DFT results

Hydrogen at an interstitial site in Tb2ThNi2 [C2/m, no. 12] was studied in DFT-r2SCAN (remark: 4f moments left out), where its interstitial hydrogen binding energy equals 0.75 eV, its relaxation volume Ω_rel of an interstitial hydrogen atom equals 0.6 Å³ and its change in the cell's net magnetic moment due to a single hydrogen interstitial equals 0.00 Bohr magnetons. InGaAlN3 [P3m1, no. 156] was studied in PET-MAD-S 1.6+D3(BJ) (machine-learned potential), where its min. optical phonon freq. at Γ (imag. as negative) equals 95.98 cm⁻¹. Within r2SCAN+rVV10, LaRhAs [P4/nmm] is found to have a crystal density of 8.19 g cm⁻³, an E_compound − E_competing phases of 198 meV/atom, a cohesion energy of 5.45 eV atom⁻¹ and a density of states at the Fermi energy of 0.40 per eV per atom. RbNaSnSe2 [Pnma, no. 62] was studied in DFT-HSE06, where its calculated minimum direct energy gap equals 0.83 eV. Within DFT-PBEsol, B3N2Sb [I-4m2] is found to have a density of states N(E) averaged over approximately E_F ± 0.2 eV of 0.211 states/eV per atom. MgCu2-type CeAl2 was studied in DFT-PBE, where its highest magnetic moment on any atom equals 0.74 Bohr magnetons, its magnetization equals 0.17 T, its absolute spin polarisation at the Fermi level equals 61 % and its lowest energy among non-FM spin configurations, referenced to FM equals 14 meV per magnetic atom. In experiments on it, the ordered moment is 0.53 μB (for Ce). Within r2SCAN+rVV10, CaSbO2I [I4mm, no. 107] is found to have a formation enthalpy of -2.03 eV atom⁻¹. Within DFT-PBE, RbAg2Cu2Se2S [Cmcm, no. 63] is found to have a V/N of 24.4 Å3/atom. Within DFT-r2SCAN, KBaBi [P4/nmm, no. 129] is found to have a calculated minimum direct energy gap of 0.83 eV. Within r2SCAN+D3(BJ), SnGe [F-43m] is found to have a V/N of 28.3 Å3/atom. Within revPBE, zinc-blende GaSb [F-43m, no. 216] is found to have a calculated energy band gap of 0.00 eV. In experiments on GaSb (F-43m), the band gap is 0.81 eV (zinc blende, 0 K, temperature-dependent photoluminescence). zinc-blende ZnTe was studied in DFT (LDA), where its V/N equals 26.7 Å3/atom. Experimentally, ZnTe (F-43m) has a volume of 28.22 Å³/atom (diffraction). Within DFT-r2SCAN, Li3Nb2S4Cl [R-3m] is found to have a formation enthalpy of -1.61 eV atom⁻¹. CdUO4 [Cmmm] was studied in DFT-HSE06, where its calculated minimum direct energy gap equals 3.92 eV. Within DFT-HSE06, perovskite KMgF3 [Pm-3m] is found to have a calculated direct band gap of 9.832 eV. Within DFT-r2SCAN, Cs2Ti2Si2O9 [P-3m1, no. 164] is found to have a magnetization M of 0.00 μ_B/atom. A sheet of BiSbSe3 [R3m] (2 layers) was studied in r2SCAN+D3(BJ), where its cleaving energy equals 0.32 J/m². Within DFT-PBEsol, BaAl2ZrO6 [P4/mmm] is found to have an electron effective mass m* of 0.59 m₀. InAlPAs [Pmm2, no. 25] was studied in RPBE, where its reciprocal of the direction-averaged inverse hole effective mass equals 0.166 m₀. Within PW91, CdHgZn2Te4 [Cm] is found to have a reciprocal of the direction-averaged inverse hole effective mass of 0.112 m₀. NaCr5Se8 [P-1, no. 2] was studied in DFT-r2SCAN, where its crystal density equals 5.23 g cm⁻³, its E_compound − E_competing phases equals 35 meV/atom, its cohesion energy equals 3.64 eV atom⁻¹ and its density of states at the Fermi energy equals 0.04 per eV per atom. Within r2SCAN+rVV10, BSe [R-3m, no. 166] is found to have a V/N of 16.2 Å3/atom. B2 AuZn [Pm-3m] was studied in DFT-r2SCAN (remark: doubtful), where its Fermi-surface average of v_F equals 16.86 10⁵ m/s. Within PET-OMAD-S (machine-learned potential), NiRu2Ga3 [P-3m1, no. 164] is found to have a Voigt–Reuss–Hill shear modulus of 83.17 GPa, an isotropic Young's modulus in the Voigt–Reuss–Hill (VRH) scheme of 218.6 GPa, a largest normal-mode wavenumber at the simulation cell's Brillouin-zone center of 252.3 cm⁻¹, a mixing enthalpy with respect to Pm-3m RuGa and Pm-3m NiGa of -52.99 meV/atom, a polycrystalline Poisson's ratio ν (Hill average) of 0.314 and a longitudinal wave velocity of the polycrystalline aggregate of 5.508 km/s. Within r2SCAN+D4, LiTeOF5 [C2/m] is found to have a crystal density of 4.19 g cm⁻³ and an E_compound − E_competing phases of 36 meV/atom. UO2(SO4) [P21/c, no. 14] was studied in HSE06+D3, where its calculated minimum direct energy gap equals 4.35 eV, its crystal density equals 5.23 g cm⁻³ and its E_compound − E_competing phases equals -87 meV/atom. When UO2(SO4) (phase not stated) is measured, the density is 5.24 g/cm³. Within PET-OMAD-S (machine-learned potential), LuNbO4 [I41/amd, no. 141] (remark: without LO-TO splitting) is found to have a highest-frequency Γ mode without LO–TO splitting of 860 cm⁻¹. A tantalum dopant on a titanium site (site 3 of 3) in Ti3NiSi4 [Pmc21, no. 26] (with 8.33% tantalum) was studied in DFT-PBE, where its lattice parameter a equals 3.654 Å, its cell parameter along the b axis equals 9.623 Å, its c lattice constant equals 6.549 Å, its average of the 7 shortest interatomic distances from the doping site equals 2.664 Å and its volume change per atom equals 0.172 %. NaGaTeSe [Cc] was studied in DFT-r2SCAN, where its crystal density equals 4.18 g cm⁻³, its E_compound − E_competing phases equals 9 meV/atom and its cohesion energy equals 3.04 eV atom⁻¹. VRuSi [F-43m, no. 216] was studied in DFT-PBEsol, where its calculated energy band gap equals 0.00 eV. An ultrathin sheet of 3R-MoSe2 [R3m, no. 160] (4-layer) was studied in PET-OMAD-S+D3(BJ) (machine-learned potential), where its cleaving energy equals 0.89 J/m². Within HSE06+D3, brucite Mg(OH)2 [P-3m1] is found to have a formation enthalpy of -1.85 eV atom⁻¹. Experiment gives Mg(OH)2 (P-3m1) a formation enthalpy of -924.66 kJ/mol, or -1.9167 eV/atom (brucite, 298.15 K).